Calculated properties

- AgMnVO4 (space group Pc): r²SCAN largest atomic moment 3.87 μB, magnetisation 0.00 T, lead of parallel spins over the best other order -14 meV per magnetic atom
- tetragonal Ba3CrS5 (space group #140): PBE largest atomic moment 1.62 μB, magnetisation 0.00 T, lead of parallel spins over the best other order -5 meV per magnetic atom; vs experiment: Ba3CrS5 (hexagonal, dimerized face-sharing CrS6 chains, P-62c): ordered moment 1.03 μB (for Cr, 4 K, neutron powder diffraction)
- orthorhombic CrK3Te2 (space group #72): r²SCAN+rVV10 largest atomic moment 4.13 μB, magnetisation 0.00 T, lead of parallel spins over the best other order -131.2 meV per magnetic atom
- PrCdCo2O6 (space group R32): r²SCAN (remark: 4f moments left out; the magnetic order is undecided) largest atomic moment 1.59 μB, magnetisation 0.39 T, size of the spin polarisation at Fermi level 57 %, lead of parallel spins over the best other order 5 meV per magnetic atom
- orthorhombic Mg3O4V (space group #65): r²SCAN largest atomic moment 2.16 μB, magnetisation 0.00 T, lead of parallel spins over the best other order -178 meV per magnetic atom
- tetragonal O2TeU2 (space group #139): r²SCAN+rVV10 largest atomic moment 2.19 μB, magnetisation 0.00 T, lead of parallel spins over the best other order -44 meV per magnetic atom
- orthorhombic ordered K0.5Na0.5FeO2 (space group #20): PBE largest atomic moment 3.20 μB, magnetisation 0.00 T, lead of parallel spins over the best other order -639 meV per magnetic atom
- cavoite (CaO7V3): r²SCAN+U largest atomic moment 0.71 μB, magnetisation 0.00 T, lead of parallel spins over the best other order -1 meV per magnetic atom
- tetragonal Fe2PtRh (space group #139): r²SCAN largest atomic moment 3.34 μB, magnetisation 0.00 T, size of the spin polarisation at Fermi level 0.0 %, lead of parallel spins over the best other order -38 meV per magnetic atom
- Zn2FeTaO6 (space group R3): r²SCAN largest atomic moment 3.88 μB, magnetisation 0.00 T, lead of parallel spins over the best other order -14 meV per magnetic atom
- NaPdF6 (space group R-3): r²SCAN+rVV10 largest atomic moment 0.36 μB, magnetisation 0.11 T, size of the spin polarisation at Fermi level 100 %, lead of parallel spins over the best other order 18 meV per magnetic atom
- trigonal AlFe2 (space group #164): r²SCAN largest atomic moment 2.55 μB, magnetisation 1.51 T, size of the spin polarisation at Fermi level 16 %, lead of parallel spins over the best other order 111 meV per magnetic atom